Computed values

At the r²SCAN+rVV10 level, BaAsN (space group No. 12) shows a formation energy from the elements of -0.82 eV per atom. At the r²SCAN + SOC level, SrCaLaBiO6 (space group No. 7) shows a VB spin splitting of 5 meV and a magnitude of the conduction-band spin splitting of 0.00 meV. According to PET-OMat-S (machine-learned potential), Zr4NbC4(001) surface (space group No. 87) (9.3 Å film) has a surface formation energy of 1.57 J/m². According to r²SCAN+rVV10, C18H48GeSi4 (space group No. 146) has an electron density-of-states effective mass of 0.94 m_e, an effective density of states for electrons at T = 300 K of 2.3e+19 cm^-3, an energy offset of the second conduction band from the first of 0.68 eV, a hole eff. mass of 15 m_e, an effective hole mass for density of states calculations of 9.6 m_e and a VB effective density of states at 300 K of 7.5e+20 cm^-3. At the SOGGA11 level, Rb2CdGeSe4 (space group No. 82) (+1.5% shear strain between [100] and [001]) shows an average electron effective mass of 0.71 m_e. As measured, CuNbO3 (C2/m) has a smallest direct gap of 2.09 eV (powder, diffuse reflectance). According to DD-r²SCANH, CuNbO3 (space group No. 12) has a computed minimum direct band gap of 2.628 eV. At the r²SCAN level, Hf2NbIr (space group P4/mmm) shows a real part of the dielectric function at 633 nm of -5.9 and an ε″(633 nm) of 16. According to r²SCAN+U and HSE06, MnSb3(PO4)6 (space group No. 1) (remark: signs depend on the cell's orientation) has a piezoelectric charge coefficient d21 of 0.7 pC/N, a piezoelectric charge coefficient d22 of -0.8 pC/N, a piezoelectric charge coefficient d23 of 0.4 pC/N, a piezoelectric charge coefficient d24 of -2.3 pC/N, a piezoelectric charge coefficient d25 of -2.9 pC/N and a piezoelectric charge coefficient d26 of -1.3 pC/N. According to SevenNet-0 (machine-learned potential), CsCuAlF6 (space group No. 5) (on the lattice of CsAgAlF6) has a softest optical mode frequency at q = 0 (negative if unstable) of 43.48 1/cm. According to r²SCAN, Sc2O2BrCl (space group No. 25) has a temperature coefficient of the valence band edge at 300 K (fixed lattice) of 0.58 meV/K, a ZPR_v at fixed lattice constants of 204 meV and a VB edge energy shift ΔE_v at 300 K excluding lattice expansion of 331 meV. According to r²SCAN+rVV10, C17H16O3 (space group No. 2) has an electron occupation of the 2p subshell per carbon atom of 2.8, a DOS-weighted average of E − E_VBM over occupied C 2p states of -5.06 eV, an electron occupation of the 1s subshell per hydrogen atom of 0.7, a DOS-weighted average of E − E_VBM over occupied H 1s states of -5.75 eV, an electron occupation of the 2p subshell per oxygen atom of 4.3 and a DOS-weighted average of E − E_VBM over occupied O 2p states of -4.20 eV. According to HSE06, SrCa2US6 (space group No. 146) has a computed bandgap energy of 2.50 eV. According to PBEsol, Au4CuSn3 (space group No. 25) has an electronic density of states near the Fermi level (within about 0.2 eV) of 0.344 states/eV per atom. According to SevenNet-0 (machine-learned potential), BaZn2GeSi (space group I4mm) has a Voigt–Reuss–Hill shear modulus of 13.83 GPa, an E_Hill of 38.09 GPa, an elastic modulus C11 of 72.18 GPa, an elastic modulus C12 of 35.96 GPa, an elastic modulus C13 of 44.98 GPa and an elastic modulus C33 of 70.57 GPa. According to r²SCAN, L12 TiPd3(110) surface (space group No. 221) (terminated by a half-occupied layer of Pd, with TiPd beneath) has a surface formation energy of 2.07 J/m². According to PBEsol, CoPd2PtS6 (space group R-3) has a volume of 16.6 A^3/atom. According to HSE06+BSE, PH2F3 (space group No. 63) (at 1.5 GPa) has a lowest direct exciton binding energy of 2.935 eV, an optical gap (lowest bright exciton) of 5.605 eV and a real part of the complex refractive index at 589 nm with excitonic effects of 1.524. At the PBEsol level, Rb2InBiBr6 (space group No. 225) (remark: without LO-TO splitting) shows a maximum zone-center phonon frequency (no LO-TO splitting) of 152 1/cm. According to r²SCAN, KVO(SO4)2 (space group No. 19) has a r2SCAN-calculated gap in the absence of spin-orbit effects of 1.95 eV. According to r²SCAN with HSE06 band edges, Cr on Zr's site in Ba2PtZrO6 (space group Fm-3m) (in the growth that favours it most) (remark: further charges may be stable) has an energy of formation for net charge +1 with the electron chemical potential at the VBM of 1.30 eV, an energy of formation for net charge 0 with the electron chemical potential at the VBM of 2.18 eV and an energy of formation for net charge -1 with the electron chemical potential at the VBM of 3.49 eV. At the r²SCAN with HSE06 band edges level, a Li-for-Zn substitution in CdZn3S4 (space group No. 215) (in the growth that favours it most) (remark: further charges may be stable) shows an energy of formation for net charge +1 with the electron chemical potential at the VBM of 1.38 eV, an energy of formation for net charge 0 with the electron chemical potential at the VBM of 1.21 eV and an energy of formation for net charge -1 with the electron chemical potential at the VBM of 1.47 eV. According to r²SCAN, Ag6TaNbS8 (space group No. 115) has a computed bandgap energy of 1.91 eV. At the r²SCAN level, CaCo4P2 (space group P42/mnm) (remark: With all its spins parallel, the crystal lies 0.32 meV per spin above this order in r2SCAN, which is far less than in the model. So its spins don't follow the model, and none of these values can be relied on) shows a paramagnetic Curie temperature θ_p of 103 K. According to HSE06 + SOC, the Si1−xGex (x = 0.53125)/Si1−xGex (x = 0.84375) heterojunction on Si0.5Ge0.5(001) has a conduction band offset E_c(Si0.15625Ge0.84375) − E_c(Si0.46875Ge0.53125) of 0.155 eV, a valence band offset E_v(Si0.46875Ge0.53125) − E_v(Si0.15625Ge0.84375) of -0.326 eV, a computed band gap of Si0.46875Ge0.53125 of 0.965 eV and a computed band gap of Si0.15625Ge0.84375 of 0.794 eV.